First-principles data

## monoclinic CuMg2O3 (C2/m)
r²SCAN results
incompressibility: 154 GPa

## tetragonal Rb2HgSiTe4 (I-42m)
r2SCAN+rVV10 results
incompressibility: 21 GPa

## monoclinic AcNbO4 (P2/c)
r2SCAN+rVV10 results
incompressibility: 138 GPa

## tetragonal CoNi4Cu (P4/mmm)
r²SCAN results
incompressibility: 211 GPa

## rhombohedral potassium hexafluoroantimonate (R-3)
N12 results
incompressibility: 11 GPa

## rhombohedral ZrTaC (R3m)
HSE results
incompressibility: 187 GPa

## Sc4PtAg2Ga (R-3m)
GGA-PBEsol results
incompressibility: 104 GPa

## cubic bismuth telluroiodide (F-43m)
r2SCAN+rVV10 results
incompressibility: 17 GPa
experimental value: BiTeI (P3m1): bulk modulus = 20.5 GPa (third-order Birch-Murnaghan fit)

## triclinic RbPCl3F (P1)
r²SCAN results
incompressibility: 9 GPa

## Sr2Pd6As3 (P-62m)
r²SCAN results
incompressibility: 100 GPa

## R-manganese dioxide
r2SCAN+U results
incompressibility: 148 GPa
experimental value: MnO2 (phase not stated): bulk modulus = 340 GPa (polycrystal, adiabatic, Birch-Murnaghan fit, initial density 4.31 g/cm3, shock-wave Hugoniot)

## tetragonal Sc4CoNi3 (P4/mmm)
r²SCAN results
incompressibility: 112 GPa